SnLi8O6 in R-3, rhombohedral
functional: r²SCAN
distance to the convex hull: 0.0 meV/atom
cohesive energy: 4.23 eV atom⁻¹
ρ_calc: 3.45 g/cm3
formation energy with SOC: -2.031 eV atom⁻¹

AlRhTiMg in F-43m, cubic
functional: LDA
single-crystal elastic constant C44: 110.2 GPa
ν (Hill average): 0.302
polycrystalline longitudinal sound velocity: 6.448 km/s
aggregate shear-wave velocity V_S: 3.432 km/s
Debye temperature Θ_D from the average sound velocity: 468.4 K

Ni3Sn4 contact to Cd2SeTe(001)
functional: r2SCAN with HSE06 band edges
remark: this method failed its lab check
Schottky barrier height for electrons: 0.18 eV
Schottky barrier height for holes: 0.92 eV

wolframite-type MoMnO4, point defect V_Mn⁰, manganese chemical potential at its upper limit
functional: r2SCAN+U
defect formation energy: 5.17 eV

MoNi3 in P63/mmc
functional: HSE06
average volume per atom: 11.5 Å³ per atom
lab value: MoNi3 (Pmmn): volume = 11.90 Å³/atom (diffraction)

W4Ti in I4/m, tetragonal
functional: PET-OMat-S (machine-learned potential)
formation energy: -0.08 eV atom⁻¹

MgV4O8 in Pm
functional: r2SCAN+U
distance to the convex hull: 81 meV/atom
ρ_calc: 4.29 g/cm3

half-Heusler NiScSb
functional: r2SCAN + SOC
remark: The undoped crystal's own electrons and holes change the coefficient by 10 μV/K or more up to 10¹⁹ per cm³ at 600 K and up to 10²⁰ at 900 K, and the second set's often at heavier doping and lower temperature too. Those values hang on the gap, and on giving electrons and holes the same relaxation time. HSE06 gives these bands a gap of 0.35 eV
intrinsic thermopower at 300 K: 112 μV K⁻¹
intrinsic thermopower at 600 K: 50 μV K⁻¹
intrinsic thermopower at 900 K: 29 μV K⁻¹

CuPd6Nb in Amm2, orthorhombic
functional: PET-OMat-S (machine-learned potential)
formation energy: -0.29 eV atom⁻¹

Al9LaSr2 in R-3m, rhombohedral
functional: r²SCAN
electronic density of states at the Fermi level N(E_F): 0.44 per eV per atom

vimsite (CaB2O6H4)
functional: r²SCAN
highest infrared-active longitudinal optical mode frequency: 3708 cm⁻¹

In4Mg3Y2 in Cmce, orthorhombic
functional: r²SCAN
CIELAB lightness L*: 82
color coordinate a*: 0.00
b* (CIELAB color): 1
C*: 1

CdSiN2 in I-42d, tetragonal, evaluated at temperature T = 600 K
functional: r²SCAN
κ_L along a: 11 W m-1 K-1
lattice thermal conductivity along the b axis: 11 W m-1 K-1
LTC along the c-axis: 10 W m-1 K-1

Zn3Po2Se in Cc, monoclinic
functional: r2SCAN+rVV10
electric field gradient (EFG) V_zz at selenium nuclei: 2.34 ×10²¹ V/m²
quadrupole asymmetry parameter for selenium: 0.24

NbOI2Cl in C2, monoclinic
functional: r2SCAN+rVV10
average volume per atom: 29.0 Å³ per atom

PbSn7Ir4 in P-43m, cubic
functional: PET-MAD-S 1.6 (machine-learned potential)
bulk elastic modulus: 105 GPa

MoCrNa2O4 in P2/m, monoclinic
functional: r2SCAN+U
shortest Cr–O bond length: 2.03 Å
shortest Mo–O bond length: 2.14 Å
shortest Na–O bond length: 2.32 Å

NpCr2Li3S6 in C2/m, monoclinic
functional: r²SCAN
shortest Cr–S bond length: 2.45 Å
shortest Li–S bond length: 2.48 Å
shortest Np–S bond length: 2.73 Å

chalcopyrite BeSnAs2 in I-42d
functional: r²SCAN
r2SCAN-BTE κ_l ∥ a at 300 K: 26.61 W m-1 K-1
lattice contribution to the thermal conductivity along b at 300 K (Boltzmann transport, r2SCAN meta-GGA): 26.61 W m-1 K-1
κ_ph ∥ c (300 K, BTE, r2SCAN): 23.97 W m-1 K-1
Λ_50 at 300 K (phonon BTE, r2SCAN): 234.3 nm
direction-averaged phonon thermal conductivity of the isotopically pure crystal at 300 K from the Boltzmann transport equation with r2SCAN: 27.55 W m-1 K-1
τ_4ph⁻¹/τ_tot⁻¹ for heat-carrying modes (r2SCAN-BTE, T = 300 K): 7.5 %

MgCr4 in I4/m, tetragonal
functional: vdW-DF3-opt1
average volume per atom: 12.3 Å³ per atom

Hg2CdSeTe2 in P3m1, trigonal
functional: GGA-PBEsol
remark: doubtful: two programs disagree under PBEsol
average lattice thermal conductivity at 300 K: 1.343 W m-1 K-1
basal-plane (⊥ c) lattice thermal conductivity at T = 300 K: 1.368 W m-1 K-1
κ_L,c(300 K): 1.292 W m-1 K-1
lattice thermal conductivity (κ_xx + κ_yy + κ_zz)/3 at 300 K with one isotope per element: 1.348 W m-1 K-1

CdYCsCl6 in P312, trigonal
functional: r2SCAN+rVV10
energy spacing of the two uppermost valence bands: 0.00 eV

Sn4AuRb3 in Pmmn, orthorhombic
functional: r²SCAN
theoretical band gap E_g: 0.78 eV

MnFeN2 in I-42d
functional: r²SCAN
bulk elastic modulus: 165 GPa

V3MoSe8 in Pm, monoclinic
functional: HSE06
density of states N(E) averaged over approximately E_F ± 0.4 eV: 0.106 states/eV per atom
spin polarization near the Fermi level: -4.97 %
highest spin moment of any atom: 1.282 Bohr magnetons

Ga2Sc3Y in Pmc21, orthorhombic
functional: r²SCAN
saturation magnetic polarisation J_s: 0.19 T
spin polarization of the density of states at the Fermi level: 73 %

ternary skutterudite Rh2Ge3Se3, point defect Cl_Se, 18f lattice site located at 0.02, 0.19, 0.33
functional: r2SCAN with HSE06 band edges
E(+1/0) - E_VBM: 0.93 eV
E_CBM - E(+1/0): 0.04 eV

NpLaN3 in Pnma, orthorhombic
functional: r²SCAN
hole mass along the a-axis: 1.9 m0
hole mass along the b-axis: 2.1 m0
hole effective mass along c: 2.3 m0

VRuAg2 in P4/nmm
functional: r²SCAN
electric field gradient (EFG) V_zz at vanadium nuclei: 2.10 ×10²¹ V/m²
quadrupole asymmetry parameter for vanadium: 0.00
magnitude of C_Q(V): 2.64 MHz
highest V NQR frequency: 0.567 MHz
electric field gradient (EFG) V_zz at ruthenium nuclei: 4.18 ×10²¹ V/m²
quadrupole asymmetry parameter for ruthenium: 0.00

GaBa3Sb3 in Pnma, orthorhombic
functional: r2SCAN+rVV10
ratio of bulk modulus to shear modulus: 1.84
longitudinal sound velocity v_L: 3.36 km/s
S-wave velocity V_S: 1.89 km/s
average sound velocity: 2.10 km/s
Debye temperature (Θ_D): 185 K
κ_ph,min: 0.35 W m-1 K-1

6H-CoBa3Sb2O9
functional: r2SCAN+U
maximum phonon frequency: 757 cm⁻¹
centroid of the phonon DOS: 298 cm⁻¹
first-moment Debye temperature: 573 K
largest frequency gap in the phonon band structure: 29 cm⁻¹
vibrational zero-point energy: 55.5 meV/atom
specific heat at constant volume at 298 K: 0.355 kJ/(kg K)

CsCdTlCl6 in P312, +1.5% biaxial strain in the (0001) plane
functional: r2SCAN+rVV10
energy relative to the unstrained structure: 1.235 meV/atom
average in-plane normal stress (+ tensile, − compressive): 0.399 GPa